Computed values

Crystal  Space group  Case  Method  Remark  Result  observed
As₂PPd₈  C2/m, no. 12  -  r2SCAN meta-GGA  -  plasma frequency 3.78 eV; rms Fermi velocity 5.58 ×10⁵ m/s; resistivity times mean free path 20.1 ×10⁻¹⁶ Ω m²; lowest plasma frequency 2.90 eV; highest plasma frequency 4.17 eV; resistivity times mean free path along best axis 15.9 ×10⁻¹⁶ Ω m²  -
IrLaSn₂  Cmcm, no. 63  -  r2SCAN+rVV10+SOC  -  density of states within about 0.2 eV of the Fermi level 0.442 states/eV per atom  -
S₃SbSr  C2/m, no. 12  -  r2SCAN+rVV10 shifted to the HSE06 gap  -  calculated onset above band gap 0.10 eV; onset of direct absorption at 10 per μm 1.07 eV; direct absorption at 589 nm 28 per μm; efficiency of an ideal solar cell 0.5 μm thick by direct absorption 27.6 %  -
BiO₄Sc  P2/c, no. 13  (001) slab, thickness t = 10.6 Å  HISS  -  surface electron affinity 5.78 eV  -
Li2La2Ge3  Cmcm  -  r2SCAN meta-GGA  -  shear modulus 45.9 GPa; Young's modulus 111 GPa; Poisson ratio 0.20; density 5.56 g/cm³; hydrostatic bulk modulus 62.1 GPa; universal anisotropy index 0.30  -
Li2O  Pnma  +1% uniaxial strain along [010]  DFT (PBEsol)  -  lowest optical phonon at the zone centre (negative if imaginary) 155.7 cm⁻¹; mean electronic relative permittivity 3.096; long-wavelength refractive index (mean over directions) 1.760  unstrained Li2O (Fm-3m): electronic permittivity 2.68 (infrared reflectivity), refractive index 1.64 (at 590 nm)
Ba2AuScO4  P4/mmm  -  r2SCAN shifted to the HSE06 gap  -  refractive index at 589 nm (across c) 2.13; refractive index at 589 nm (along c) 2.25  -
C₁₆FeTi₁₅  Im3̄m, no. 229  double counting: fixed, bands: pbesol, kelvin: 600  PBEsol+DMFT at 600 K with a fixed double counting  -  magnetic ions' share of the states at the poorer edge of the gap by DMFT, taken as 0 if there is no gap or a wide band sets it 0.00 %  -
junction between Mg₀.₁₂₅Zn₀.₈₇₅O and Cd₀.₁₈₇₅Zn₀.₈₁₂₅O, coherently strained to (101̄0)-oriented Cd₀.₁₈₇₅Zn₀.₈₁₂₅O  -  -  HSE06 + spin-orbit coupling  this method failed a lab check: barrier for holes  hole barrier from the first layer into the second -0.129 eV  -
AlNi₂Sr  R3̄m, no. 166  -  r2SCAN meta-GGA  -  elastic constant (C11) 155 GPa; elastic constant (C12) 72.7 GPa; elastic constant (C13) 23.5 GPa; elastic constant (C33) 110 GPa; elastic constant (C44) 17.0 GPa; elastic constant (C14) 0.5 GPa  -
Au₂BaMgO₈V₂  P3̄, no. 147  -  HSE06 hybrid DFT  -  lowest optical phonon at the zone centre (negative if imaginary) 18.49 cm⁻¹  -
Lu₃Os  Pnma, no. 62  -  r2SCAN meta-GGA  -  energy of formation -0.32 eV/atom  -
BaCuIn₆  P4/mmm, no. 123  -  r2SCAN meta-GGA  -  electrons per atom (filled shells, Ba 5p) 5.9; band centre from the Fermi level (filled shells, Ba 5p) -14.17 eV; electrons per atom (filled shells, Cu 3d) 9.7; band centre from the Fermi level (filled shells, Cu 3d) -3.18 eV; electrons per atom (filled shells, In 5s) 1.1; band centre from the Fermi level (filled shells, In 5s) -5.82 eV  -
PbS(110) on top of Cu₃VS₄(110)  -  -  r2SCAN+rVV10  -  work of separation 0.835 J/m²; shortest distance across 2.17 Å; interface dipole -0.325 eV  -
Sb₃Y₂Zr  I4/mmm, no. 139  -  r2SCAN+rVV10  -  permittivity at 633 nm (ε1) 9.2; permittivity at 633 nm (ε2) 12  -
AsC₂GaSc₄  P6̄m2, no. 187  -  r2SCAN meta-GGA  -  shear modulus 66.8 GPa; Young's modulus 165 GPa; Poisson ratio 0.24; density 4.32 g/cm³; hydrostatic bulk modulus 104 GPa; universal anisotropy index 0.08  -